First-principles data

compound, space group, case, lab value, functional, result
YTaIr2Al, I-4m2, -, -, r2SCAN meta-GGA, Al-site V_zz 0.78 ×10²¹ V/m²; (V_xx − V_yy)/V_zz at the Al site 0.00; Al quadrupolar coupling magnitude 2.75 MHz; frequency of the uppermost Al NQR line 0.824 MHz
monoclinic lanthanum phosphate, -, -, optical gap 8.0 eV (host exciton creation energy near 10 K), r2SCAN meta-GGA, calculated direct gap E_g^dir 5.39 eV
Mn3Pd12Si, P4/mmm, -, -, r2SCAN meta-GGA, DOS(E_F) 0.77 per eV per atom
LaP3O9 (lanthanum metaphosphate), Cc, -, -, r²SCAN + spin-orbit coupling, spin splitting ΔE_VB 5 meV; SOC-induced conduction-band spin splitting 1 meV
HgZn7S4Te4, P3m1, -, -, HSE06 hybrid DFT, calculated largest energy gap near the Fermi level 0.374 eV; calculated energy gap between occupied and unoccupied states 0.374 eV
Y8FeGa2(110) slab, C2/m, thickness t = 9.5 Å, -, MS0, work function Φ 3.1 eV
Cu2Au3Zn, Cmmm, -, -, r2SCAN meta-GGA, interband imaginary permittivity ε″ at 0.5 eV 39; interband imaginary permittivity ε″ at 0.75 eV 16; interband imaginary permittivity ε″ at 1 eV 6.6; interband imaginary permittivity ε″ at 1.25 eV 3.2; interband imaginary permittivity ε″ at 1.5 eV 1.9; interband imaginary permittivity ε″ at 2 eV 2.7
Y2AuAl8, P4/mmm, -, -, r2SCAN meta-GGA, "free-carrier plasma energy without interband screening 4.69 eV; minimum principal-axis bare plasma energy ħω_p,min 3.21 eV; ħω of the lowest plasmon 14.94 eV; total solar absorptance of an opaque surface 40 %; VLT (10 nm film) 16 %; spectral extent of optical hyperbolicity 0.00 eV"
CsRb2Te2, Cmcm, -, -, r²SCAN+rVV10, mean Bader charge on cesium atoms 0.75 e; mean Bader charge on rubidium atoms 0.76 e; mean Bader charge on tellurium atoms -1.14 e
Sc3PtAl3Ge2, P-62m, -, -, r2SCAN meta-GGA, λ 0.61; partial λ of the lowest three phonon branches relative to λ_tot 27 %; superconducting T_c 3.3 K; anisotropic superconducting transition temperature 4.3 K; critical temperature T_c estimated with McMillan's equation 3.7 K; Tc (Allen-Dynes) 3.8 K
Mg3Ir3Cu2B, P-62m, -, -, r2SCAN meta-GGA, Cu quadrupolar coupling magnitude 23.9 MHz; frequency of the uppermost Cu NQR line 12.0 MHz; (V_xx − V_yy)/V_zz at the B site 0.00
Ca2LaPaS6, R3, -, -, r²SCAN+rVV10, atomic volume 27 Å^3/atom